Task: estimate the r²SCAN+rVV10 result for Ag6SnTe4 (space group Fmm2).
Answer: S_vib at 50 K 145 J/(mol K), S_vib at 100 K 294 J/(mol K), S_vib at 200 K 472 J/(mol K), S_vib at 298 K 579 J/(mol K), S_vib at 600 K 769 J/(mol K) and S_vib at 1000 K 909 J/(mol K)

Q: What does DFT-r2SCAN give for monoclinic YSbF8 (space group No. 11)?
A: The S_vib at 50 K is 22 J/(mol K), the S_vib at 100 K is 71 J/(mol K), the S_vib at 200 K is 165 J/(mol K), the S_vib at 298 K is 240 J/(mol K), the S_vib at 600 K is 396 J/(mol K) and the S_vib at 1000 K is 519 J/(mol K).

Q: What does r²SCAN+U give for monoclinic sodium hexafluoroferrate (Na3FeF6) (space group No. 14)?
A: The S_vib at 50 K is 21 J/(mol K), the S_vib at 100 K is 74 J/(mol K), the S_vib at 200 K is 179 J/(mol K), the S_vib at 298 K is 260 J/(mol K), the S_vib at 600 K is 422 J/(mol K) and the S_vib at 1000 K is 546 J/(mol K).

Q: What does r²SCAN+U give for orthorhombic neodymium orthoferrite (NdFeO3)?
A: The S_vib at 50 K is 6.5 J/(mol K), the S_vib at 100 K is 25.0 J/(mol K), the S_vib at 200 K is 67.0 J/(mol K), the S_vib at 298 K is 103.5 J/(mol K), the S_vib at 600 K is 181.0 J/(mol K) and the S_vib at 1000 K is 242.5 J/(mol K).
Measurements on it find a standard entropy of 123.9 J/(mol K) (298.15 K).